Computed values

| Formula | Symmetry | Case | Method | Remark | Result | experimental value |
|---|---|---|---|---|---|---|
| Ti8PdSn2 | C2/m | - | r2SCAN | - | formation enthalpy -0.3 eV per atom | - |
| Zr3Co2Ge3 | Cmcm | - | r2SCAN | - | nearest-neighbour bond length d(Co–Ge) 2.32 Å; nearest-neighbour bond length d(Zr–Ge) 2.72 Å | - |
| AgZn2InS4 | I-42m | - | HSE06 | - | calculated minimum vertical gap between the valence and conduction bands 2.18 eV | - |
| RhNbO4 | I4_1md | - | r2SCAN | - | lowest ω_opt(Γ) (< 0 if imaginary) 116.4 cm^-1; Tr(κL)/3 at 300 K 11.62 W m-1 K-1; lattice thermal conductivity κ⊥ (normal to c) at 300 K 11.92 W m-1 K-1; lattice thermal conductivity parallel to c (300 K) 11.03 W m-1 K-1; average κL at 300 K (isotopically pure) 11.63 W m-1 K-1 | - |
| Y3CuGeS7 | P63 | Mg on Y's site | r²SCAN with HSE06 band edges | further charges may be stable | number of unpaired electrons (q = 0) 1; number of unpaired electrons (q = -1) 0.00 | - |
| monazite-type cerium phosphate | - | - | SCAN | - | a 6.454 Å; lattice constant b 7.031 Å; unit-cell parameter c 8.183 Å; angle between the a and c axes 126.10 degrees | b = 7.016 Å (diffraction, on the paper's own axes) |
| FeNbO3F | P2_1/m | - | r²SCAN+U | - | Néel transition temperature 13 K; mean-field ordering temperature 20 K; Curie–Weiss temperature 7.0 K; magnon bandwidth 3.6 meV; highest magnon speed 0.71 km/s; smallest spin wave velocity 0.37 km/s | - |
| CoNiZn2 | P4/mmm | - | r2SCAN | - | plasma frequency 5.72 eV; root mean square (RMS) electron velocity on the Fermi surface 7.13 ×10⁵ m/s; ρλ 12.0 ×10⁻¹⁶ Ω m²; smallest intraband plasma frequency 5.25 eV; maximum plasma energy ħω_p 6.56 eV; resistivity × MFP along the best axis 10.3 ×10⁻¹⁶ Ω m² | - |
| C16H10BrNO3 | P-1 | - | r²SCAN+rVV10 | - | electron effective mass m* 2.50 m_0 | - |
| BaLuAgTeS2 | P2_1/m | - | r²SCAN+rVV10 | - | Vzz at the Ag nucleus 1.82 ×10²¹ V/m²; EFG asymmetry (Ag) 0.09; Vzz at the Ba nucleus 1.35 ×10²¹ V/m²; EFG asymmetry (Ba) 0.74; magnitude of the Ba quadrupole coupling constant 7.68 MHz; frequency of the uppermost Ba NQR line 4.18 MHz | - |
| K3Ba3IrO8 | R-3m | - | r2SCAN | - | cell volume per atom 20 A^3/atom | - |
| CaLa4Si3O13 | P63 | (10-10) surface, ending in O over O and SiO, from the bulk band edges | HSE06 | - | surface electron affinity 1.2 eV | - |
| SnMgSe2 | P6_3mc | +1.6% uniaxial strain along [1-100] | DD-PBE0 | - | calculated band-gap energy 1.6 eV | - |
| PbLa4Se3 | I4/mmm | - | r²SCAN+rVV10 | - | formation enthalpy -1.9 eV per atom | - |
| C30H14CuF8O4 | P-1 | - | r²SCAN+rVV10 | - | formation enthalpy -0.4 eV per atom | - |
| Nb2NiIr5 | Amm2 | - | r2SCAN | - | CIELAB lightness L* 80; CIE a* 0.00; b* value -3; metric chroma C*ab 3 | - |